Simulation summary

| Compound | Space group | Case | Theory | Remark | Result | measured |
|---|---|---|---|---|---|---|
| BaPtAuAl5 | Imm2, no. 44 | - | r²SCAN | - | shear modulus 54.9 GPa; E-modulus 134 GPa; transverse contraction ratio 0.22; calculated density 6.85 g/cm^3; bulk modulus 79.9 GPa; universal anisotropic index 0.11 | - |
| Li3SbSe4 | I-42m, no. 121 | - | PBEsol | without LO-TO splitting | highest-frequency Γ mode without LO–TO splitting 372 cm^-1 | - |
| C2/m MgV2O6(001) on P3221 SiO2(10-10), fit 3 | - | - | r²SCAN+rVV10 with HSE06 band edges | - | VBO (film relative to the substrate) 0.599 eV; CBO (film relative to the substrate) -3.28 eV | - |
| (101)-oriented Mg4SnSb surface | P4/mmm, no. 123 | 11.8 Å thick | LDA | doubtful: it includes the strain energy of another functional's geometry | γ_surf 0.5 J/m² | - |
| P21212 Pd7Se4(100) on I-42m Cu2CdSnS4(103) | - | - | r²SCAN+rVV10 | this method failed a lab check: work of separation | work of separation 1.43 J/m² | - |
| LaNiSb3 | Pbcm | - | r²SCAN | - | mean Bader effective charge Q_B of La 1.50 e; mean Bader effective charge Q_B of Ni -0.25 e; mean Bader effective charge Q_B of Sb -0.42 e | - |
| Zn3Se2Te | Imm2, no. 44 | - | PBEsol | - | min. optical phonon freq. at Γ (imag. as negative) 57.56 cm^-1 | - |
| Ba2RhC2 | P-3m1, no. 164 | - | r²SCAN | - | barium 5p occupation number per atom 6.0; Ba 5p-band center vs. E_F (occupied states) -14.42 eV; rhodium 4d occupation number per atom 8.6; Rh 4d-band center vs. E_F (occupied states) -2.58 eV; carbon 2p occupation number per atom 3.4; C 2p-band center vs. E_F (occupied states) -5.14 eV | - |
| LaScCu2O2Te2 | P4mm | - | BLYP+U | - | average volume per atom 20 A^3/atom | - |
| YPd6P4 | P-6m2, no. 187 | - | r²SCAN | - | average Bader volume per Y atom 14.5 Å3; average Bader volume per Pd atom 15.7 Å3; average Bader volume per P atom 15.4 Å3 | - |
| Ni2Sn3 | P-3m1, no. 164 | - | vdW-DF2 | - | average volume per atom 23 A^3/atom | - |
| C22H46N6S2 | P-1 | - | r²SCAN+rVV10 | - | electron band mass 10.00 m_0 | - |
| Na6CuF8 | I4/mmm, no. 139 | - | HSE06 | - | maximum absolute site-projected moment within Cu spheres 0.83 Bohr magnetons | - |
| CrGeTe3 | Fdd2 | - | r²SCAN+rVV10 | - | heat of formation -0.2 eV per atom | - |
| zinc telluride | F-43m, no. 216 | - | HSE06, on the structure from LAK, of the electrons alone, at long wavelengths | - | HSE06 refractive index 2.720; HSE06 birefringence 0.000 | refractive index = 2.8 (zincblende, at 1030 nm) |
| Sr3Ni2O6 | R-3c, no. 167 | - | r²SCAN+U | - | vibrational Helmholtz free energy at 50 K 58 meV/atom; vibrational Helmholtz free energy at 100 K 56 meV/atom; vibrational Helmholtz free energy at 200 K 46 meV/atom; vibrational Helmholtz free energy at 298 K 28 meV/atom; vibrational Helmholtz free energy at 600 K -65 meV/atom; vibrational Helmholtz free energy at 1000 K -244 meV/atom | - |
| Sc3RuGa2Al3 | P-62m | - | r²SCAN | - | bulk modulus B_0 106 GPa | - |
| PtTeS | C2/m, no. 12 | - | r²SCAN+rVV10 | - | absorption cross section per unit volume of a small sphere in water from 400 to 700 nm 11 μm²/μm³; absorption cross section per unit volume of a small sphere in water from 700 to 1350 nm 3.6 μm²/μm³ | - |
| P4/nmm AgLaOS(001) on P42/mnm TiO2(100) | - | - | r²SCAN+rVV10 with HSE06 band edges | - | VBO (film relative to the substrate) 2.74 eV; CBO (film relative to the substrate) 1.76 eV | - |
| Li8Ba2Bi3Sb | Pm, no. 6 | - | PET-MAD-S 1.6 (machine-learned potential) | - | heat of formation -0.9 eV per atom | - |
| TaW2Mn4B4 | I4/mmm, no. 139 | - | r²SCAN | - | heat of formation -0.3 eV per atom | - |
| MoTeSe on Mo0.25W0.75Se2 | - | - | r²SCAN+rVV10 with HSE06 band edges | this method failed a lab check: barrier for holes | VBO (bottom layer relative to the top layer) 0.388 eV | - |
| Cs2ZrW3O12 | C2, no. 5 | - | HSE06 | - | calculated band gap 4.4 eV | CsZr0.5W1.5O6 (alloy, Fd-3m): band gap = 3.5 eV (diffuse reflectance) |
| BaMgPdSn2 | P4/nmm, no. 129 | - | r²SCAN | - | principal component of the electric field gradient at the barium site 7.05 ×10²¹ V/m²; EFG asymmetry parameter η at the Ba site 0.00; magnitude of C_Q(Ba) 40.2 MHz; highest zero-field quadrupole resonance frequency of the Ba nuclei 20.1 MHz; principal component of the electric field gradient at the magnesium site -0.48 ×10²¹ V/m²; EFG asymmetry parameter η at the Mg site 0.00 | - |
| CeCo3B2 | P6/mmm | - | r²SCAN | - | heat of formation -0.4 eV per atom | - |
| MnFe3Sn4 | R3, no. 146 | - | r²SCAN | - | calculated band gap 0.0 eV | - |
| Pb2Zn2SSe3 | R3m, no. 160 | - | r²SCAN+rVV10 | - | heat of formation -0.6 eV per atom | - |
| SbGa4PAs4 | R3m, no. 160 | - | PBEsol | - | heat of formation -0.1 eV per atom | - |
| LiBr·H2O | Cmcm | holes | HSE06 + spin-orbit coupling | - | thermopower at 300 K for a doping level of 1e+18 cm⁻³ 701 μV/K; thermopower at 300 K for a doping level of 1e+19 cm⁻³ 503 μV/K; thermopower at 300 K for a doping level of 1e+20 cm⁻³ 308 μV/K; thermopower at 300 K for a doping level of 1e+21 cm⁻³ 137 μV/K | - |
| GeSiC2 | P-6m2, no. 187 | - | rev-vdW-DF2 | - | min. optical phonon freq. at Γ (imag. as negative) 44.71 cm^-1 | - |
| CaTeSe2 | P4/mmm, no. 123 | - | r²SCAN+rVV10 | - | reflectance at 450 nm 78 %; reflectance at 550 nm 95 %; reflectance at 633 nm 96 %; reflectance at 650 nm 96 % | - |
| (20-21)-oriented Ca26ThC27Se9 surface | P3m1, no. 156 | - | r²SCAN | - | γ_surf 0.8 J/m² | - |